Computed values

1. GaAgLaCa (F$\bar{4}$3m, cubic): r²SCAN interband ε2 (0.5 eV) 27, interband ε2 (0.75 eV) 27, interband ε2 (1 eV) 25, interband ε2 (1.25 eV) 19, interband ε2 (1.5 eV) 15, interband ε2 (2 eV) 22
2. NpRh$_2$Tl$_2$S$_6$ (C2/m, monoclinic): HSE06 calculated band gap 1.44 eV
3. TaCuGa2 (P4/mmm): LDA density of states within about 0.2 eV of the Fermi level 0.214 states/eV per atom, mean Fermi velocity 7.953 10⁵ m/s
4. NaSrNpCl6 (P-31c): r²SCAN+U site moments (Np) 3.70 μB
5. RuScC$_2$ (P4/nmm, tetragonal), cell parameters taken from ScFeC$_2$: HSE06 calculated band gap 0.00 eV
6. FeNiGaAl (F-43m): r²SCAN formation energy -0.31 eV per atom
7. NbYSr$_2$O$_6$ (P2$_1$/c, monoclinic): r²SCAN volume 14.1 Å³ per atom [lab value: volume 14.05 Å³/atom (293 K, diffraction)]
8. Mg$_5$Se$_3$S$_2$ (C2, monoclinic): r²SCAN+rVV10 volume 24.6 Å³ per atom
9. Zn$_3$ScY$_2$ (P4/mmm, tetragonal): r²SCAN net magnetic moment 0.00 μB per atom
10. NbCoNiZn (F-43m): r²SCAN wavelength (dip in reflectance) 520 nm, reflectance (dip in reflectance) 46 %
11. PbSrBa (P4/nmm, tetragonal), cell parameters taken from BaCaPb: N12 bulk modulus 28 GPa
12. MgHfNb2N4 (P2/m): r²SCAN volume 10.8 Å³ per atom
13. AlIn$_4$AsSb$_4$ (R3m, rhombohedral): PET-MAD-S 1.6 (machine-learned potential) (remark: without LO-TO splitting) highest zone-center phonon frequency 321 cm⁻¹
14. h-BN (P6$_3$/mmc, hexagonal), $\mathrm{C_{N}}$-$\mathrm{H_{i}}$: HSE06 (remark: C_N–H_i(-2) is lower with its parts further apart; shallow levels aren't counted) lowest stable charge -2 e
15. NiY$_4$SeS$_2$ (P2/m, monoclinic): r²SCAN elastic constant (C44) 57.1 GPa, elastic constant (C55) 44.2 GPa, elastic constant (C66) 45.5 GPa, elastic constant (C15) -12.0 GPa, elastic constant (C25) 18.7 GPa, elastic constant (C35) -2.1 GPa
16. ZnNa$_2$F$_5$ (Immm, orthorhombic): r²SCAN field gradient Vzz (Na) 0.71 ×10²¹ V/m², field gradient's asymmetry (Na) 0.73, quadrupole coupling size (Na) 1.78 MHz, highest NQR line (Na) 0.968 MHz, field gradient Vzz (Zn) -1.34 ×10²¹ V/m², field gradient's asymmetry (Zn) 0.38